First-principles data

With DFT (r2SCAN), we obtain for Ca2PdSi2 (calcium palladium silicide) (No. 127) a mean interband ε2 from 800 to 2500 nm of 15. Calculations on BaOsF6 (barium osmium fluoride) (No. 148) with DFT (r2SCAN) yield an energy above hull of 0.0 meV/atom, a cohesive energy of 4.76 eV/atom, a density of 6.39 g/cm³ and a formation energy with spin-orbit coupling of -2.830 eV/atom. Calculations on Pm-3m LuMg(111) on P-3m1 TiTe2(0001) with r2SCAN+rVV10 yield a work of separation of 1.59 J/m², a shortest distance across of 2.82 Å and a contact potential of -2.12 eV. With optB86b-vdW, we obtain for ZnP2 (P63/mmc) a volume of 16.0 Å³ per atom. As measured, ZnP2 (P41212) has a volume of 19.99 Å³/atom (diffraction).